Calculated properties

CaMgScIn in F-43m by HSE -> calculated band-gap energy 0.00 eV
wurtzite magnesium sulphide, initially wurtzite by PET-OMAD-S (machine-learned potential) -> volume 22.5 Å³/atom [measured: MgS (Fm-3m): volume 17.61 Å³/atom (diffraction)]
ScMnP in Pnma by r²SCAN -> formation enthalpy -1.10 eV/atom
Ti4P3 on c-BN(001) by r2SCAN with HSE06 band edges (remark: this method failed its lab check) -> E_c − E_F at the interface 3.54 eV, E_F − E_v at the interface 2.24 eV